Computed values

When Sr2CoTaO6 (space group Fm-3m) (element: O, temperature: 1200, vacancies: 2) is calculated with PET-MAD, by classical dynamics (remark: an upper limit), the log10 of O's tracer diffusion coefficient (or its upper limit) at 1200 K with 2% of its sites empty, in dynamics under a universal potential is -7.12 cm²/s and the log10 of O's ionic conductivity (or its upper limit) at 1200 K with 2% of its sites empty, in dynamics under a universal potential is -1.64 S/cm.
As measured, unstrained BaTiO3 (Pm-3m) has a band gap of 3.41 eV (thermal gap from high-temperature equilibrium conductivity (above 600 C), conductivity minimum vs PO2). When cubic BaTiO3 (space group Pm-3m, no. 221) (biaxial ε∥ = +0.8%, (001) plane) is calculated with GW (G0W0@PBE), the calculated smallest direct gap is 3.120 eV.
When CrNi (space group P4/mmm) is calculated with DFT (r2SCAN), the density is 7.89 g/cm³, the energy above competing phases is 3 meV/atom, the cohesive energy is 4.07 eV/atom and the states at Fermi level is 0.80 per eV per atom.
When BaCuScS3 (Cmcm) is measured, the optical gap is 2.06 eV (at an unstated temperature, by diffuse reflectance, on a powder). We ran DFT-PBE on BaCuScS3 (space group Cmcm, no. 63) and found that its calculated band gap is 0.8 eV.
When CsAu3S2 (space group P-3m1) is calculated with r2SCAN+rVV10, the density is 7.84 g/cm³, the energy above competing phases is -30 meV/atom and the cohesive energy is 3.58 eV/atom.
We ran DFT (LDA) on Y2Pt (space group Pnma) and found that its density is 8.78 g/cm³ and its states at Fermi level is 0.99 per eV per atom.
When KNaTe (space group P6_3mc, no. 186) is calculated with DFT (r2SCAN), the formation energy is -1.2 eV per atom.
When La2CuO3F2 (space group Cccm, no. 66) is calculated with DFT (r2SCAN), the density is 6.72 g/cm³, the energy above competing phases is 99 meV/atom and the cohesive energy is 5.97 eV/atom.
We ran PBE+D3(BJ) on ordered InP0.75As0.25 (space group Amm2, no. 38) and found that its calculated smallest direct gap is 0.149 eV.
We ran hybrid DFT (HSE06) on Li2PdI4 (space group I4/m, no. 87) and found that its calculated least direct gap is 2.38 eV.
In the lab, Ge2Sb2Te5 (P-3m1) shows a density of 6.441 g/cm³ (trigonal, X-ray density). We ran r2SCAN+D4 on hexagonal Ge2Sb2Te5 and found that its density is 6.17 g/cm³ and its states at Fermi level is 0.05 per eV per atom.
When Zn2Al3Sb3Se2 (space group R3m) is calculated with hybrid DFT (HSE06), the calculated band gap is 0.9 eV.
We ran r2SCAN+rVV10 on Ca2NiN2 (space group I4/mmm) and found that its formation energy is -0.9 eV per atom.
Experiment gives unstrained Ta (body-centered cubic, Im-3m) a resistivity of 13.5 μΩ cm (293 K). When body-centered cubic Ta (biaxial ε∥ = +1.5%, (001) plane) is calculated with DFT-PBEsol (remark: doubtful), the phonon-limited resistivity at 300 K is 13 μΩ cm.
We ran the Wannier-Mott model (on r2SCAN's masses and permittivity) on LuAgSe2 (space group R-3m, no. 166) and found that its binding energy of the exciton by the Wannier-Mott model is 0.075 eV and its radius of the exciton by the Wannier-Mott model is 12.4 Å.
We ran DFT-PBE on La3Ti4O12 (space group Pm, no. 6) and found that its density is 5.54 g/cm³, its energy above competing phases is 24 meV/atom, its cohesive energy is 7.00 eV/atom and its states at Fermi level is 0.28 per eV per atom.